Simulation summary

Compound	Space group	Case	measured	Method	Remark	Result
Ru3Pt	Imm2	on the lattice of Ru3Ni	-	PBEsol+DMFT	-	largest persistent d-electron local moment in the paramagnet 0.107 μB; max. instantaneous d moment 1.570 μB; QP mass enhancement 1.148
Zr5Ga2Si2	Cmce	-	-	r²SCAN	-	real relative permittivity (n² − k²) at 633 nm 4.5; imaginary dielectric function ε2(633 nm) 20
ZnRh2Te4	Fd-3m	-	-	r2SCAN+rVV10	-	bulk/shear modulus ratio 2.34; speed of sound (longitudinal) 4.08 km s⁻¹; shear wave velocity 2.13 km s⁻¹; average elastic wave velocity vm 2.39 km s⁻¹; Debye temperature 243 K; theoretical minimum κL 0.55 W/mK
amorphous Zr0.6Hf0.4O1.22N0.52 on 4H-SiC	-	-	-	r2SCAN with hybrid band edges	a learned potential made the glass	barrier height for holes going from 4H-SiC to Zr0.6Hf0.4O1.22N0.52 0.978 eV
Zn18NiS18	P3m1	-	-	HSE06	-	density ρ 4.15 g/cm3; energy above the convex hull of competing phases 50 meV/atom
KAlH4P4O14	P-1	(010) facet, outermost layer half a plane of KH2, subsurface O, from the bulk band edges	-	r2SCAN+rVV10	-	surface ionisation energy 6.82 eV
Ga(SO4)F	C2/c	(11-1) facet, outermost layer O, subsurface S, O and 2 O, from the bulk band edges	-	r²SCAN	-	surface ionisation energy 10.56 eV
NiTi6N4	Cmcm	(130) facet	-	r²SCAN	on (130), O next to Ti, H to Ni and Ti	r2SCAN energy of H2O fragments coadsorbed on neighboring sites -3.31 eV
TaMoN	P4/nmm	-	-	PBEsol	-	compression modulus 329 GPa
Ba2AuSi	R3m	-	-	r2SCAN+rVV10	-	exfoliation energy (E_exf) 38.5 meV/Å²; exfoliation energy 169 meV/atom; monolayer DOS at EF 0.72 per eV per atom; monolayer work function 2.97 eV; M_tot (monolayer) 1.04 μB per formula unit
Pd3CuS	P21	-	-	r²SCAN	-	unscreened Drude plasma frequency ħω_p 2.94 eV; minimum unscreened plasma energy over polarizations 2.68 eV; plasmonic figure of merit −ε′/ε″ at 633 nm 0.29; solar absorptance of an opaque sample 39 %; visible transmittance T_vis at a film thickness of 10 nm 25 %; spectral width of the hyperbolic regime 0.00 eV
A15 Nb3Ge	Pm-3n	-	volume 17.25 Å³/atom (diffraction)	SCAN	-	volume 16.9 Å3/atom
CaLaMg2Co	P4/mmm	-	-	r²SCAN	-	computed E_gap 0.00 eV
Li3NdSb2	P-3m1	electrons	-	r2SCAN + SOC	The undoped crystal's own electrons and holes change the coefficient by 10 μV/K or more up to 10²⁰ per cm³ at 300 K, up to 10²⁰ at 600 K and up to 10²⁰ at 900 K, and the second set's often at heavier doping and lower temperature too. Those values hang on the overlap, and on giving electrons and holes the same relaxation time. r2SCAN can close a real gap. In the DFT code and without spin-orbit coupling, HSE06 gives these bands a gap of 0.07 eV	S (600 K, doping 1e+18 cm⁻³) -37 μV K⁻¹; S (600 K, doping 1e+19 cm⁻³) -45 μV K⁻¹; S (600 K, doping 1e+20 cm⁻³) -92 μV K⁻¹; S (600 K, doping 1e+21 cm⁻³) -72 μV K⁻¹
ordered VI1.5Br0.5	C2/m	-	-	HSE06	-	highest V on-site moment magnitude within atom-centered spheres 2.62 μB
AlP/GaAs1−xPx (x = 0.9375) heterojunction, pseudomorphic on AlP(001)	-	-	-	HSE06 + SOC	-	barrier height for electrons going from AlP to GaAs0.0625P0.9375 0.565 eV; barrier height for holes going from AlP to GaAs0.0625P0.9375 -0.666 eV; computed band gap Eg of AlP 2.250 eV; computed band gap Eg of GaAs0.0625P0.9375 2.148 eV